Computed values

| Formula | Space group | Case | measured | Theory | Remark | Result |
|---|---|---|---|---|---|---|
| Ag1 Au3 Mg4 | No. 166 | - | - | r²SCAN | metallic, and in good metals electrons carry most of the heat | Pugh's ratio B/G 2.64; P-wave velocity VP 3.71 km s⁻¹; shear wave velocity 1.86 km s⁻¹; Debye-averaged speed of sound 2.09 km s⁻¹; Debye temperature 239 K; minimum lattice thermal conductivity κ_min 0.61 W/(m K) |
| Cu1 Fe3 O16 P4 | No. 6 | - | - | r2SCAN+U | - | 46 component of the elastic stiffness tensor in Voigt notation 6.6 GPa |
| AgLaO2 | R-3m | - | - | BLYP | - | calculated VBM–CBM gap 2.76 eV |
| I1 O4 Pb1 Re1 | No. 31 | - | - | r²SCAN | - | Re–O nearest-neighbor distance 1.71 angstrom; Pb–O nearest-neighbor distance 2.51 angstrom; Pb–I nearest-neighbor distance 3.16 angstrom |
| Cs3 Ho3 S8 U1 | No. 166 | - | - | r2SCAN+rVV10 shifted to the HSE06 gap | - | n(0) 2.06; high-frequency relative permittivity 4.26; real refractive index (589 nm) 2.14; birefringence Δn at long wavelengths 0.103; birefringence at a wavelength of 589 nm 0.135; optical absorption edge at 1 μm⁻¹ (direct transitions only) 2.63 eV |
| Co5 Mn1 | No. 123 | - | - | r²SCAN | - | shear modulus μ 105 GPa; E 265 GPa; Poisson ratio 0.26; density ρ 8.52 g/cm³; bulk modulus (K) 185 GPa; universal anisotropy 1.0 |
| Ge1 Te3 Tl1 V1 | No. 11 | - | - | r2SCAN+rVV10 | - | magnitude of ms(V) with SOC 2.08 μ_B; net spin moment μS from a spin-orbit calculation 2.04 μB per formula unit |
| Na3AlB4O9 | P21/m | - | - | r2SCAN shifted to the HSE06 gap | - | optical absorption edge at 1 μm⁻¹ (direct transitions only) 7.42 eV; calculated optical absorption onset relative to Eg 0.66 eV; optical absorption edge at 10 μm⁻¹ (direct transitions only) 8.38 eV; α_direct at λ = 589 nm 0.00 per μm; ideal solar conversion efficiency of a 0.5 micron thick PV cell without phonon-assisted absorption 0.0 % |
| cubic BaSe (100)/orthorhombic BaSiO3 (001) interface | - | - | - | r2SCAN+rVV10 with HSE06 band edges | - | valence band offset of BaSe with respect to BaSiO3 2.50 eV; conduction band offset of BaSe with respect to BaSiO3 -1.29 eV |
| Ir1 Na1 Se2 | No. 166 | - | - | PET-OMat-S+D3(BJ) (machine-learned potential) | - | minimum optical phonon frequency ω_min at the Γ point (imaginary modes negative) 130.9 cm^-1 |
| Al2 Ca1 O10 Si3 | No. 9 | - | - | r²SCAN | - | Pugh's ratio B/G 1.59; P-wave velocity VP 5.68 km s⁻¹; shear wave velocity 3.32 km s⁻¹; Debye-averaged speed of sound 3.69 km s⁻¹; Debye temperature 452 K; minimum lattice thermal conductivity κ_min 1.2 W/(m K) |
| Bi12 O20 Sn1 | No. 197 | -3.6% [111] uniaxial strain | unstrained Bi12 O20 Sn1 (I23): band gap 2.86 eV (powder, 295 K, diffuse reflectance) | HSE06 | - | calculated VBM–CBM gap 3.60 eV |
| F1 Sb1 Se2 Sr1 | No. 129 | - | - | r2SCAN+rVV10 | - | real part of the dielectric function at 633 nm -0.50; imaginary part of the dielectric constant at a wavelength of 633 nm 11 |
| MnVO4·H2O | C2/c | - | - | r2SCAN+U | - | atomic volume 11.2 A^3/atom |
| Ge1 Ir1 Sc1 | No. 62 | - | - | r²SCAN | - | real part of the dielectric function at 633 nm 12; imaginary part of the dielectric constant at a wavelength of 633 nm 18 |
| Hf1 O6 Sr1 Te1 | No. 163 | T = 600 K | - | r²SCAN | - | lattice contribution to the thermal conductivity parallel to a 3.4 W/(m K); κ_lat (b axis) 3.4 W/(m K); LTC along the c-axis 1.7 W/(m K) |
| Ba1 Ca2 Sr1 Zn1 | No. 123 | - | - | PET-OMat-S (machine-learned potential) | - | K0 16 GPa |
| Cr1 Pt1 Rh6 | No. 123 | - | - | MS-PBEl | - | calculated VBM–CBM gap 0.00 eV |
| a-GeAsSe (atomic ratio Ge:As:Se = 13:47:40) | - | - | - | r2SCAN with HSE06's shift | a learned potential made the glass; this method failed a lab check: Tauc gap, between like materials | calculated optical band gap Eg from the Tauc plot 1.219 eV |
| Pnma NiGe(101) on Pnma BaCl2(001) | - | - | - | r2SCAN+rVV10 | this method failed a lab check: work of separation | work of separation W_sep 0.66 J m-2 |
| Y6SiP2Te3 | C2/m | - | - | r2SCAN+rVV10 | - | 44 component of the elastic stiffness tensor in Voigt notation 76.3 GPa; 55 component of the elastic stiffness tensor in Voigt notation 43.9 GPa; 66 component of the elastic stiffness tensor in Voigt notation 37.6 GPa; 15 component of the elastic stiffness tensor in Voigt notation 18.3 GPa; 25 component of the elastic stiffness tensor in Voigt notation -10.2 GPa; 35 component of the elastic stiffness tensor in Voigt notation -7.8 GPa |
| Rb2 Se4 Sr1 U1 | No. 10 | - | - | r2SCAN+rVV10 | - | ΔE_hull 0.0 meV atom⁻¹; cohesion energy 4.34 eV atom⁻¹; density ρ 5.17 g/cm³; DFT+SOC formation energy -1.784 eV atom⁻¹ |
| Ca1 Cu2 O3 | No. 59 | Rh substituting for Cu, doped with 25% rhodium | - | HSE06 | doubtful: it relaxed to a cell whose proportions differ from the given one's by over 8% | density of electronic states g(E) within roughly 0.4 eV on either side of the Fermi level 0.255 states/eV per atom |
| F6 In1 Rh1 | No. 12 | T = 300 K | - | r2SCAN+rVV10 | - | lattice component of thermal conductivity (κl) 2.6 W/(m K); isotopically pure lattice thermal conductivity 2.6 W/(m K); lattice thermal conductivity of a polycrystal with 100 nm grains 2.4 W/(m K); phononic thermal diffusivity 0.99 mm²/s; CV 2.63 MJ/(m³ K); Cv-weighted anharmonic phonon linewidth as % of frequency 6.1 |
| Nb1 Ta1 V3 | No. 8 | - | - | vdW-DF-cx | - | calculated VBM–CBM gap 0.00 eV |
| C13H10BrClN2PdS | No. 2 | - | - | r2SCAN+rVV10 | - | EFG tensor eigenvalue Vzz for S -21.0 ×10²¹ V/m²; EFG asymmetry parameter η at the S site 0.69; absolute value of eQV_zz/h at the sulfur nucleus 35.3 MHz; highest nuclear quadrupole resonance frequency of sulfur 19.0 MHz; EFG tensor eigenvalue Vzz for Br 32.7 ×10²¹ V/m²; EFG asymmetry parameter η at the Br site 0.35 |
| C2 Ca1 Co2 | No. 139 | - | - | r²SCAN | - | absolute value of eQV_zz/h at the cobalt nucleus 8.22 MHz; highest nuclear quadrupole resonance frequency of cobalt 1.76 MHz; EFG tensor eigenvalue Vzz for C 0.07 ×10²¹ V/m²; EFG asymmetry parameter η at the C site 0.00 |
| Ag2 Mg2 Sb4 Sr3 | No. 164 | - | - | PET-MAD-S 1.6 (machine-learned potential) | without LO-TO splitting | ω_max(Γ) 250 cm^-1 |
| Ca1 F1 O1 | No. 12 | - | - | PBEsol+D3 | - | formation energy from the elements -3.04 eV atom⁻¹ |
| Cu1 Ga1 Ge1 Ti1 | No. 129 | - | - | r²SCAN | - | CIELAB lightness L* 77; CIELAB a* -1; color parameter b* -1; chroma C* 2 |
| La2 Sn1 Te1 | No. 15 | - | - | r2SCAN+rVV10 | - | atomic volume 34.9 A^3/atom |
| Ba1 Gd2 Se3 | No. 12 | under biaxial strain of -0.8% in the (100) plane | - | HSE06 | - | density of electronic states g(E) within roughly 0.4 eV on either side of the Fermi level 0.318 states/eV per atom; maximum local spin moment 7.183 μ_B; ΔE vs. the undeformed cell 0.838 meV atom⁻¹; average of the two in-plane principal stresses (tension taken as positive) -0.597 GPa |